Computed values

Within PBEsol ΔSCF, scaled to measurement, AlLaMgN₄Si in I4̄ is found to have an estimated position of the lowest-energy 4f–5d absorption of trivalent cerium of 2.53 eV.

Within r²SCAN+U ΔSCF, scaled to measurement, BaGdO2F in Imma is found to have an estimated position of the lowest-energy 4f–5d absorption of trivalent cerium of 2.90 eV.

GdO₆Rb₃Sc₂ in C2/m was studied in PBEsol ΔSCF, scaled to measurement, where its estimated position of the lowest-energy 4f–5d absorption of trivalent cerium equals 2.06 eV.

ILaS in Pbca was studied in PBEsol ΔSCF, scaled to measurement, where its estimated position of the lowest-energy 4f–5d absorption of trivalent cerium equals 3.27 eV.

Within PBEsol ΔSCF, scaled to measurement, AlBaLaO₅Sr in Ima2 is found to have an estimated position of the lowest-energy 4f–5d absorption of trivalent cerium of 2.85 eV.

Y7H2O7F5 in P-1 was studied in r²SCAN+U ΔSCF, scaled to measurement, where its estimated position of the lowest-energy 4f–5d absorption of trivalent cerium equals 2.74 eV.